| crystal | symmetry | case | functional | remark | result | observed |
|---|---|---|---|---|---|---|
| Au₅Cu₆Ge | Immm, No. 71 | - | r²SCAN | - | ρλ along the worst axis 15.9 ×10⁻¹⁶ Ω m² | - |
| CuSeO3 | P-1 | at 8 GPa | HSE03 | not the ground state | highest spin moment of any atom 0.753 μ_B | CuSeO3 (monoclinic, P21/c) at ambient pressure: ordered moment = 0.46 μB (for Cu, 1.5 K, neutron diffraction) |
| Sn2O(SO4) | P-421c | N on O's site, site 8e at 0.17 0.19 0.65, in the growth that favours it most | r²SCAN with HSE06 band edges | further charges may be stable | defect formation energy at the valence band maximum (q = +1) 2.10 eV; defect formation energy at the valence band maximum (q = 0) 3.29 eV; defect formation energy at the valence band maximum (q = -1) 4.37 eV | - |
| IGZO (InGaZnO₄) | P2/m, No. 10 | Hᵢ-Mg_Zn complex, ordered alloy structure | r²SCAN | - | Eb (Mg_Zn× + Hᵢ• → (Mg_Zn-Hᵢ)•, positive means attraction) 0.00 eV | - |
| ZnLa₇ | Fm3̄m, No. 225 | - | r²SCAN | - | bare Drude plasma energy 3.07 eV; ħω of the lowest plasmon 9.46 eV; −ε′/ε″ (633 nm) 0.94; percentage of solar radiation absorbed by an opaque slab 24 %; visible light transmittance of a 10 nm film 18 %; average interband dielectric loss factor ε″ over the 800–2500 nm band 78 | - |
| Tl2CdVF6 | Fm-3m | - | r²SCAN+U | - | average volume per atom 15.9 A^3/atom | - |
| L12 Ni₃Cr | - | - | HSE | - | net magnetization 1.25 μB per atom | - |
| C₁₈H₂₂CuN₄O₈S₂ | P1̄, No. 2 | - | r²SCAN+rVV10 | - | K0 20 GPa | - |
| InGd₃ | Pm3̄m, No. 221 | - | r²SCAN | - | In 5p orbital occupancy per atom 2.5; In 5p-band center vs. EF (occupied states) -1.33 eV | - |
| hexagonal Zn (0001) contact on trigonal SrSb₂O₆ (112̄0) | - | - | r²SCAN+rVV10 with HSE06 band edges | this method failed a lab check: a barrier's change between two metals on one substrate | n-type barrier height 0.845 eV; p-type barrier height 4.01 eV | - |
| TiNbP2 | P-3m1 | on the lattice of TiWP2 | GGA-PBEsol | - | c-axis resistivity scaling figure of merit (ρ0λ) 10.07 10⁻¹⁶ Ω m² | - |
| AuMg₃Ba | P2₁/m, No. 11 | - | r²SCAN | - | single-crystal elastic constant C11 56.3 GPa; single-crystal elastic constant C12 21.1 GPa; single-crystal elastic constant C13 23.2 GPa; single-crystal elastic constant C22 42.3 GPa; single-crystal elastic constant C23 27.7 GPa; single-crystal elastic constant C33 64.9 GPa | - |
| Ag7NbS6 | Pc | - | HSE | - | calculated bandgap energy 1.69 eV | - |
| PbFeB₂O₆ | R3̄, No. 148 | - | r²SCAN+U | - | K0 135 GPa | - |
| Ni₆MoW | Pmm2, No. 25 | - | r²SCAN | - | ρλ along the worst axis 24.8 ×10⁻¹⁶ Ω m² | - |
| Zr₂PI₂ | P3̄m1, No. 164 | - | r²SCAN+rVV10 | - | L* 57; CIELAB a* 10; CIELAB b* (+ yellow, − blue) -8; CIELAB chroma C* 12 | - |
| InCdAgPo₃ | Cm, No. 8 | - | r²SCAN+rVV10 | - | density ρ 7.19 g cm⁻³; atomization energy per atom 2.59 eV/atom; DOS at EF 0.01 per eV per atom | - |
| SnInPt₄La₂ | P3̄m1, No. 164 | - | r²SCAN | - | N_5d(EF) of La in states/(eV·La atom) 0.53; N_4f(EF) of La in states/(eV·La atom) 0.076; N_5d(EF) of Pt in states/(eV·Pt atom) 0.19; N_5s(EF) of In in states/(eV·In atom) 0.052; N_5p(EF) of In in states/(eV·In atom) 0.69; N_5s(EF) of Sn in states/(eV·Sn atom) 0.047 | - |
| NaTl-type GaLi | - | - | r²SCAN | - | average volume per atom 14.7 A^3/atom | volume = 14.67 Å³/atom (diffraction) |
| silver aluminum oxide (AgAlO₂) | I4̄2d, No. 122 | - | vdW-DF2 | - | calculated bandgap energy 0.81 eV | AgAlO2 (Pna21): band gap = 2.83 eV |
| LiNpSeS | R3m | - | r²SCAN | - | energy separation between the spin-up and spin-down valence band maxima 1.91 eV; CBM offset between the two spin channels 0.61 eV | - |
| IrY₇Se₅ | Cmc2₁, No. 36 | - | r²SCAN+rVV10 | - | on-site magnetic moment m_Ir 0.03 μ_B | - |
| GaFe₈Zn₃O₁₆ | Pm, No. 6 | - | HSE | - | calculated bandgap energy 0.52 eV | - |
| UCrCsO₆ | P2₁/c, No. 14 | - | HSE | - | calculated bandgap energy 3.50 eV | - |